Calculated properties

At the GW (G0W0 from r2SCAN) level, CdZn₄Te₄Se (space group Imm2) shows a calculated lowest direct bandgap of 2.25 eV, a VBM quasiparticle weight Z of 0.78, a Z_CBM of 0.80, a calculated E_g (with SOC) of 2.02 eV and a calculated E_g^dir (with SOC) of 2.02 eV.
At the HSE06 hybrid DFT level, La₂MgGeO₆ (space group Fdd2) shows a calculated lowest direct bandgap of 5.31 eV.
According to r2SCANh, BaZnOS (space group Cmcm) (on the r2SCAN structure) has a calculated lowest direct bandgap of 3.69 eV.
According to HSE06 hybrid DFT, LiCuIn2Te4 (space group I-4) has a calculated lowest direct bandgap of 1.58 eV, a calculated E_g (with SOC) of 1.31 eV and a calculated E_g^dir (with SOC) of 1.31 eV.
As measured, BP (F-43m) has a smallest direct gap of 4.25 eV (film, photo- and electroreflectance). At the evGW0 level, c-BP (on the r2SCAN structure) shows a calculated lowest direct bandgap of 4.61 eV.
According to HSE06 hybrid DFT, K₄Ti₂(O₂)₂F₈·H₂O (space group C2/c) has a calculated lowest direct bandgap of 4.67 eV and a calculated E_g (with SOC) of 4.67 eV.
At the optB86b-vdW level, Cs₄Ge(P₂Se₆)₂ (space group Pca2₁) shows a calculated lowest direct bandgap of 1.08 eV.
At the r2SCAN+rVV10 level, Rb₂Ag₂SnTe₄ (space group Fmm2) shows a calculated lowest direct bandgap of 0.64 eV.
At the HSE06 hybrid DFT level, Pr₂H₄S (space group R3̄m) (remark: 4f levels left out) shows a calculated lowest direct bandgap of 2.21 eV.
At the HSE06 hybrid DFT level, CsAuAl₂Br₈ (space group R3̄) shows a calculated lowest direct bandgap of 3.46 eV, a calculated E_g (with SOC) of 3.17 eV and a calculated E_g^dir (with SOC) of 3.30 eV.
According to HSE06 hybrid DFT, NbO₂I (space group Pnma) has a calculated lowest direct bandgap of 1.90 eV, a calculated E_g (with SOC) of 1.67 eV and a calculated E_g^dir (with SOC) of 1.89 eV.
At the HSE06 hybrid DFT level, KLiICl (space group P3m1) shows a calculated lowest direct bandgap of 5.57 eV, a calculated E_g (with SOC) of 5.22 eV and a calculated E_g^dir (with SOC) of 5.22 eV.